First-principles data

Crystal, Symmetry, Case, Theory, Remark, Result, measured
TaNbV4, F-43m, -, PET-OMat-S (machine-learned potential), -, lowest optical phonon at the zone centre (negative if imaginary) 156.9 cm⁻¹, -
Tl2PbHfCl8, P2/m, -, r2SCAN+rVV10, -, field gradient Vzz (Tl) 11.0 ×10²¹ V/m²; field gradient's asymmetry (Tl) 0.25; field gradient Vzz (Pb) -23.9 ×10²¹ V/m²; field gradient's asymmetry (Pb) 0.69; field gradient Vzz (Hf) -12.9 ×10²¹ V/m²; field gradient's asymmetry (Hf) 0.36, -
Ba2FeRuO6 (barium iron ruthenium oxide), Fm-3m, -, r2SCAN+U and HSE06, -, highest polar longitudinal frequency 680 cm-1, -
CeCuS2 (cerium copper sulfide), P2_1/c, evaluated at temperature T = 300 K, DFT (r2SCAN), -, lattice thermal conductivity (a) 1.1 W/(m K); lattice thermal conductivity (b) 1.1 W/(m K); lattice thermal conductivity (c) 1.1 W/(m K), -
Ba2CaSb2 (barium calcium antimonide), P2_1/c, -, r2SCAN+rVV10, -, energy above hull 14 meV/atom; cohesive energy 3.73 eV/atom; density 4.49 g/cm³; formation energy with spin-orbit coupling -1.278 eV/atom, -
Li4PtRuO6 (lithium platinum ruthenium oxide), C2, -, DFT (r2SCAN), -, hole mass (along a) 3.3 m_e; hole mass (along b) 36 m_e, -
Sr6GaN5, P63/mcm, -, r2SCAN with spin–orbit coupling, "The undoped crystal's own electrons and holes change the coefficient by 10 μV/K or more up to 10¹⁹ per cm³ at 600 K and up to 10²⁰ at 900 K, and the second set's often at heavier doping and lower temperature too. Those values, of which some even have their sign reversed, hang on the gap, and on giving electrons and holes the same relaxation time. r2SCAN usually makes a gap too narrow. HSE06 gives these bands a gap of 1.17 eV", undoped conductivity over relaxation time (300 K) 7.6e-05 ×10¹⁸ per Ω m s; undoped conductivity over relaxation time (600 K) 0.038 ×10¹⁸ per Ω m s; undoped conductivity over relaxation time (900 K) 0.41 ×10¹⁸ per Ω m s, -
ordered MgS0.6Te0.4, I-4m2, -, LAK, -, hole mass (harmonic mean over directions) 0.731 m_e, -
CoPd2Zn intermetallic, P4mm, -, BLYP, -, density of states within about 0.2 eV of the Fermi level 0.785 states/eV per atom; mean Fermi velocity 3.113 10⁵ m/s; spin polarisation near the Fermi level -52.52 %; largest spin moment on one atom 1.541 μB, -
Y8Se3S4, C2/m, -, DFT (r2SCAN), "metallic, and in good metals electrons carry most of the heat", bulk over shear modulus 1.97; longitudinal sound speed 5.23 km/s; transverse sound speed 2.87 km/s; mean sound speed 3.20 km/s; Debye temperature 333 K; minimum lattice thermal conductivity 0.74 W/(m K), -
cubic BaOsO3, -, external pressure of 4 GPa, DFT (r2SCAN), -, lattice constant a 3.988 Å; density 9.829 g/cm³; mean distance to the nearest neighbour 2.159 Å; shortest distance from O to its first shell of neighbours 1.994 Å; longest distance from O to its first shell of neighbours 1.994 Å; change in volume -1.885 %, BaOsO3 (Pm-3m) at ambient pressure: a = 4.026 Å (polycrystal)
Ca4AuGa intermetallic, C2/c, -, DFT (r2SCAN), -, field gradient Vzz (Ga) 6.68 ×10²¹ V/m²; field gradient's asymmetry (Ga) 0.34; quadrupole coupling size (Ga) 27.6 MHz; highest NQR line (Ga) 14.1 MHz, -